{"formula": "P6/mmm YGa2(0001) on P21/c NdCuS2(001)", "xc": "r2SCAN+rVV10", "shortest distance across [Å]": 2.75, "interface dipole [eV]": -0.86}
{"formula": "ZrRhAl", "sg": "Pnma", "xc": "r2SCAN", "shear modulus [GPa]": 42.6, "Young's modulus [GPa]": 117, "Poisson ratio": 0.37, "density [g/cm³]": 7.13, "hydrostatic bulk modulus [GPa]": 153, "universal anisotropy index": 1.6}
{"formula": "Ca3Cd2Tl", "sg": "Cmmm", "xc": "r2SCAN", "field gradient Vzz (Cd) [×10²¹ V/m²]": -1.89, "field gradient's asymmetry (Cd)": 0.15, "field gradient Vzz (Tl) [×10²¹ V/m²]": 6.37, "field gradient's asymmetry (Tl)": 0.02}
{"formula": "Ca3Al2O6", "sg": "I4/mmm", "case": "pH: 7", "xc": "a Pourbaix diagram (r2SCAN, with tabulated energies of ions and oxides)", "driving force to decompose in water at pH 7 and 1.23 V [eV per atom]": 0.42, "share of its atoms other than O and H that dissolve or leave as gas at pH 7 and 1.23 V [%]": 60}
{"formula": "TlV3O8", "sg": "P21/m", "xc": "r2SCAN", "remark": "without LO-TO splitting", "top optical phonon [cm⁻¹]": 1035}
{"formula": "La3Ir2Zn", "sg": "Pnma", "xc": "r2SCAN", "states at the Fermi level per eV per atom of its element (La 5d)": 0.96, "states at the Fermi level per eV per atom of its element (La 4f)": 0.094, "states at the Fermi level per eV per atom of its element (Ir 5d)": 0.27, "states at the Fermi level per eV per atom of its element (Zn 3d)": 0.012}
{"formula": "PtCu6(11-20) slab", "sg": "R-3", "case": "10.2 Å thick", "xc": "PBEsol", "surface energy [J/m²]": 1.88}
{"formula": "HoPtAs", "sg": "P63/mmc", "xc": "r2SCAN", "electron phonon coupling lambda": 0.34, "three lowest branches share of lambda [%]": 34, "superconducting temperature without 4f moments [K]": 0.00, "superconducting temperature anisotropic without 4f moments [K]": 0.00, "Sommerfeld coefficient with phonon enhancement [mJ/(K² mol of formula units)]": 2.0, "states of both spins at Fermi level [per eV per atom]": 0.21}
{"formula": "Pd2Au3", "sg": "Cmcm", "xc": "r2SCAN", "calculated band gap [eV]": 0.00}
{"formula": "rutile TiO2", "case": "aluminum–magnesium defect pair (Al_Ti–Mg_Ti)", "xc": "HSE06", "remark": "sensitive to the host's soft mode", "metastable transition level above valence band (0/-1) [eV]": 0.70, "metastable transition level below conduction band (0/-1) [eV]": 2.68, "metastable transition level above valence band (-1/-2) [eV]": 0.71, "metastable transition level below conduction band (-1/-2) [eV]": 2.68, "metastable transition level above valence band (-2/-3) [eV]": 0.30, "metastable transition level below conduction band (-2/-3) [eV]": 3.08}
{"formula": "TmMnGe", "sg": "P-62m", "xc": "r2SCAN", "field gradient Vzz (Mn) [×10²¹ V/m²]": -2.51, "field gradient's asymmetry (Mn)": 0.07, "quadrupole coupling size (Mn) [MHz]": 20.1, "highest NQR line (Mn) [MHz]": 6.01}
{"formula": "ScZr5N6", "sg": "C2/m", "case": "oxygen at the nitrogen position (O_N) (site 1 of 2), 1 in every 18 substituted", "xc": "r2SCAN", "substitution energy [eV]": -1.55}
{"formula": "CaCu2Al(11-20) slab", "sg": "R3m", "case": "10.4 Å thick", "xc": "PBEsol", "surface energy [J/m²]": 1.22}
{"formula": "AgRhIO6", "sg": "P-31c", "xc": "r2SCAN", "electrons per atom (filled shells, O 2p)": 4.8, "band centre from the Fermi level (filled shells, O 2p) [eV]": -3.90}
{"formula": "NaLiZnSe2", "sg": "P3m1", "xc": "PET-OMat-S (machine-learned potential)", "lowest optical phonon at the zone centre (negative if imaginary) [cm⁻¹]": 72.83, "mean lattice thermal conductivity at 300 K [W/(m K)]": 2.301, "lattice thermal conductivity across the c axis at 300 K [W/(m K)]": 2.933, "lattice thermal conductivity along the c axis at 300 K [W/(m K)]": 1.038, "mean lattice thermal conductivity at 300 K with a single isotope of each element [W/(m K)]": 2.333}
{"formula": "Tl2Ba2USe6", "sg": "C2/m", "xc": "r2SCAN+rVV10", "electrons per atom (filled shells, U 5f)": 2.8, "band centre from the valence band top (filled shells, U 5f) [eV]": -0.88, "electrons per atom (filled shells, Se 4p)": 4.6, "band centre from the valence band top (filled shells, Se 4p) [eV]": -1.46}
{"formula": "Mg2Au4GaSn", "sg": "R-3m", "xc": "r2SCAN", "absorption of a small sphere in water (400 to 700 nm) [μm²/μm³]": 8.3, "absorption of a small sphere in water (700 to 1350 nm) [μm²/μm³]": 2.2}
{"formula": "Ba3AgRu2O9", "sg": "P-3m1", "xc": "r2SCAN", "log moment slope with log volume": -0.33, "hydrostatic bulk modulus [GPa]": 111}
{"formula": "WO3", "sg": "P-421m", "case": "carbon at the oxygen position (C_O), 4e site at (0.24, 0.74, 0.51), most favorable growth conditions for the defect", "xc": "r2SCAN with HSE06 band edges", "remark": "further charges may be stable; The perfect crystal gains by a distortion that a defect or a carrier set off in another calculation, so it is probably unstable at 0 K, and these numbers are for the undistorted form", "formation energy with Fermi level at valence band top (charge +4) [eV]": -6.42}
{"formula": "La2PdCu", "sg": "P4/mmm", "xc": "HSE06", "calculated band gap [eV]": 0.00}
{"formula": "MgHg3S3Se(11-20) slab", "sg": "R3m", "case": "6.3 Å thick", "xc": "HISS+SOC", "surface ionization energy [eV]": 6.39}
{"formula": "CaLaFeTiO6", "sg": "Pc", "case": "at 300 K", "xc": "r2SCAN+U", "frequency below which heat is carried in 100 nm grains (50%) [cm-1]": 72, "frequency below which heat is carried in 100 nm grains (90%) [cm-1]": 306}
{"formula": "ScPdSn2", "sg": "P4/mmm", "xc": "r2SCAN", "states at the Fermi level [per eV per atom]": 0.47}
{"formula": "Ba2PdBi5", "sg": "I4mm", "xc": "r2SCAN+rVV10", "states at Fermi level with spin-orbit coupling [per eV per atom]": 0.44}
{"formula": "Sr2MgGa", "sg": "P4/mmm", "xc": "r2SCAN", "permittivity at 633 nm (ε1)": -8.1, "permittivity at 633 nm (ε2)": 12}
{"formula": "C10H12N8O4", "sg": "C2/c", "xc": "r2SCAN+rVV10", "hole mass (along b) [m_e]": 8.4}
{"formula": "Sc5In2Pb2", "sg": "Cmce", "xc": "r2SCAN", "calculated band gap [eV]": 0.00}
{"formula": "FrNaCdS2", "sg": "I-4m2", "xc": "r2SCAN+rVV10", "energy above hull [meV/atom]": 0.0, "density [g/cm³]": 5.02, "formation energy with spin-orbit coupling [eV/atom]": -1.146}
{"formula": "GdHBr2", "sg": "P63/mmc", "xc": "r2SCAN+rVV10", "Curie Weiss temperature [K]": -18}
{"formula": "Co7Rh3", "sg": "C2/m", "xc": "r2SCAN", "plasma frequency [eV]": 5.77, "rms Fermi velocity [×10⁵ m/s]": 4.43, "resistivity times mean free path [×10⁻¹⁶ Ω m²]": 8.06, "lowest plasma frequency [eV]": 5.48, "highest plasma frequency [eV]": 5.97, "resistivity times mean free path along best axis [×10⁻¹⁶ Ω m²]": 6.95}
{"formula": "Mn5GaSe8", "sg": "F-43m", "xc": "r2SCAN", "magnetisation [T]": 0.45, "spin polarisation at Fermi level [%]": 98}
{"formula": "FrHS2O7", "sg": "P-1", "xc": "r2SCAN", "energy above hull [meV/atom]": 0.0, "density [g/cm³]": 3.60, "formation energy with spin-orbit coupling [eV/atom]": -1.505}